Simulation summary

r2SCAN+rVV10 gives CsF2NbO2 (P4/mmm, tetragonal) a net magnetization of 0.00 μ_B/atom.
GGA-PBE predicts that B2U (P6/mmm, hexagonal) has a net magnetization of 0.00 μ_B/atom.
HSE gives Cr2HgO4 (Fd-3m, cubic) a net magnetization of 0.86 μ_B/atom.
r2SCAN+rVV10 predicts that Au4Cs (P63/mmc, hexagonal) has a net magnetization of 0.00 μ_B/atom.
HSE gives F3LiRa (P63/mmc, hexagonal) a net magnetization of 0.00 μ_B/atom.
r²SCAN predicts that CuFeSb (P4/nmm, tetragonal) has a net magnetization of 0.87 μ_B/atom. As measured, it has a saturation moment per atom of 0.5667 μB (polycrystal, 2 K, SQUID magnetometry).
r²SCAN predicts that WMn (Pm-3m) (remark: not the ground state; doubtful) has a net magnetization of 0.65 μ_B/atom.
r2SCAN+rVV10 predicts that CsAg2ICl2 (P21/m) has a net magnetization of 0.00 μ_B/atom.
r2SCAN+U gives F6NiTi (P-31c, trigonal) a net magnetization of 0.00 μ_B/atom.
r2SCAN+U predicts that CrF7Na2Ni (Imma, orthorhombic) (remark: the magnetic order is undecided) has a net magnetization of 0.09 μ_B/atom.
GGA-PBE predicts that BaMnO4 (I41/amd, tetragonal) has a net magnetization of 0.17 μ_B/atom.
r2SCAN+rVV10 gives Br6PtS2 (P-1, triclinic) a net magnetization of 0.00 μ_B/atom.
PBE+U predicts that Cr2O3 (R-3, rhombohedral) has a net magnetization of 1.20 μ_B/atom.
r2SCAN+rVV10 gives BaO8P2Ti (C2/m, monoclinic) a net magnetization of 0.00 μ_B/atom.
r²SCAN gives BrNdS (P21/c, monoclinic) (remark: 4f moments left out) a net magnetization of 0.00 μ_B/atom.
r²SCAN predicts that N4NbZr3 (R-3m, rhombohedral) has a net magnetization of 0.00 μ_B/atom.
GGA-PBE gives BeBON (R3m) a net magnetization of 0.00 μ_B/atom.
HSE predicts that Hg3TeI4 (P1) has a net magnetization of 0.00 μ_B/atom.
r²SCAN predicts that CsCd4As3 (R-3m) has a net magnetization of 0.00 μ_B/atom.
r²SCAN gives RbAlH4 (F-43m) a net magnetization of 0.00 μ_B/atom.
HSE gives HMn4NaO4 (I-4, tetragonal) a net magnetization of 0.00 μ_B/atom.
r2SCAN+rVV10 predicts that Br6Ca2La (P21/m, monoclinic) (remark: the magnetic order is undecided) has a net magnetization of 0.00 μ_B/atom.
r2SCAN+U gives Br4LiMn (I-4, tetragonal) a net magnetization of 0.00 μ_B/atom.
r²SCAN gives In11Sr3 (Immm, orthorhombic) a net magnetization of 0.00 μ_B/atom.
r²SCAN predicts that In6KOs2Sn3 (P6/mmm, hexagonal) has a net magnetization of 0.00 μ_B/atom.
r2SCAN+rVV10 gives LuMgPtTl (F-43m, cubic) a net magnetization of 0.00 μ_B/atom.
r²SCAN predicts that AgCsI2 (Cmc21, orthorhombic) has a net magnetization of 0.00 μ_B/atom.
r²SCAN predicts that CCu3Re4 (P-6m2, hexagonal) has a net magnetization of 0.00 μ_B/atom.
LDA gives Mo3Na4S8 (R3m, rhombohedral) a net magnetization of 0.00 μ_B/atom.
GGA-PBE predicts that Lu7Ni3 (P63mc) has a net magnetization of 0.08 μ_B/atom.
r2SCAN+rVV10 predicts that Ba2Bi3K3 (I-42m, tetragonal) has a net magnetization of 0.00 μ_B/atom.
r2SCAN+rVV10 gives RuTe2 (P21/m, monoclinic) a net magnetization of 0.00 μ_B/atom.